{"compound": "orthorhombic perovskite strontium hafnate", "space_group": "Pnma, orthorhombic", "lab value": "SrHfO3 (Pnma): band gap 6.1 eV (film, spectroscopic ellipsometry)", "method": "vdW-DF-cx", "calculated energy gap [eV]": 4.22}
{"compound": "CuAlSi2As4", "space_group": "I-42m, tetragonal", "method": "HSE06", "calculated energy gap [eV]": 0.69}
{"compound": "delafossite CuCoO2", "space_group": "R-3m, rhombohedral", "method": "HSE06", "calculated energy gap [eV]": 2.44}
{"compound": "orthorhombic-I zirconium dioxide", "system": "+4.5% shear strain between [010] and [001]", "lab value": "unstrained ZrO2 (phase not stated): band gap 5.8 eV (indirect)", "method": "EV93", "calculated energy gap [eV]": 3.97}